{"formula": "face-centered cubic Li", "experimental value": "Li (Im-3m): plasma energy = 6.4 eV (Drude fit to optical data)", "xc": "r2SCAN", "DOS within ~0.4 eV of EF [states/eV per atom]": 0.441, "orientationally averaged unscreened plasma frequency [eV]": 6.899, "ρ × λ (directional average) [10⁻¹⁶ Ω m²]": 9.598, "energy relative to the body-centred cubic (bcc) structure [meV per atom]": 1.62}
{"formula": "SnTiS₂Se₂", "sg": "P3m1, trigonal", "case": "gallium atom occupying a tin lattice site (Ga_Sn), 1 of 4 replaced", "xc": "PBE+D3(BJ)", "DOS within ~0.4 eV of EF [states/eV per atom]": 0.267}
{"formula": "MoTiSe₄", "sg": "P-6m2, hexagonal", "xc": "PBE+D3(BJ)", "DOS within ~0.4 eV of EF [states/eV per atom]": 0.299}
{"formula": "ZrTaAlC", "sg": "P-3m1", "case": "Pb substituting for Al, 25% Pb", "xc": "TPSS", "DOS within ~0.4 eV of EF [states/eV per atom]": 0.391}
{"formula": "TaTiSi₄", "sg": "Amm2, orthorhombic", "xc": "PBEsol", "DOS within ~0.4 eV of EF [states/eV per atom]": 0.405}
{"formula": "Ga₂ZrHf₃", "sg": "Fmm2, orthorhombic", "xc": "PBEsol", "DOS within ~0.4 eV of EF [states/eV per atom]": 0.929, "E_mix (ref. Zr₂Ga and Hf₂Ga, both I4/mcm) [meV per atom]": 1.215}
{"formula": "hexagonal close-packed Al", "xc": "PBE", "DOS within ~0.4 eV of EF [states/eV per atom]": 0.416}
{"formula": "DyRuSi", "sg": "Pnma", "case": "on the lattice of DyCoSi", "xc": "r2SCAN", "DOS within ~0.4 eV of EF [states/eV per atom]": 0.831, "degree of spin polarisation around EF [%]": -32.92, "highest spin magnetic moment among all atomic sites [Bohr magnetons]": 5.000}
{"formula": "A15 Nb3Ga", "sg": "Pm-3n", "case": "Zn substituting for Ga, 1 in 8", "xc": "r2SCAN", "DOS within ~0.4 eV of EF [states/eV per atom]": 1.146}
{"formula": "PbSc₃S₄", "sg": "Pm-3m, cubic", "xc": "PBEsol", "DOS within ~0.4 eV of EF [states/eV per atom]": 0.527, "polycrystalline shear modulus in the Voigt-Reuss-Hill approximation [GPa]": 47.68, "E_Hill [GPa]": 121.5, "maximum zone-centre phonon frequency ω_max of the modelled cell [cm⁻¹]": 283.1, "Poisson's ratio (Hill)": 0.274, "polycrystalline longitudinal sound velocity [km s⁻¹]": 5.513}
{"formula": "NbZr₃N₄", "sg": "Cmmm, orthorhombic", "case": "sulfur atom occupying a nitrogen lattice site (S_N) (next to 1 Nb and 5 Zr), 1 of 16 replaced", "xc": "PW91", "DOS within ~0.4 eV of EF [states/eV per atom]": 0.357}
{"formula": "Nb", "sg": "Im-3m, cubic", "xc": "LAK", "DOS within ~0.4 eV of EF [states/eV per atom]": 1.284}
{"formula": "NbTiSiGe", "sg": "Cm, monoclinic", "case": "neutral germanium vacancy (V_Ge), supercell of 32 atoms", "xc": "r2SCAN+SOC", "DOS within ~0.4 eV of EF [states/eV per atom]": 0.524}
{"formula": "Nb₃WS₇Se", "sg": "P3m1, trigonal", "case": "at a pressure of 1.5 GPa", "xc": "WC", "remark": "doubtful", "DOS within ~0.4 eV of EF [states/eV per atom]": 0.534}
{"formula": "Pb₂CSn", "sg": "P-4m2, tetragonal", "xc": "PBEsol", "DOS within ~0.4 eV of EF [states/eV per atom]": 0.542}
{"formula": "bcc W", "experimental value": "plasma energy = 7 eV (infrared surface-wave interferometry); W (Im-3m): product of resistivity and mean free path = 10.1 10⁻¹⁶ Ω m² (film, by Fuchs' model, Fuchs-Sondheimer fit of resistivity against thickness)", "xc": "PBE", "DOS within ~0.4 eV of EF [states/eV per atom]": 0.470, "orientationally averaged unscreened plasma frequency [eV]": 7.737, "ρ × λ (directional average) [10⁻¹⁶ Ω m²]": 8.040}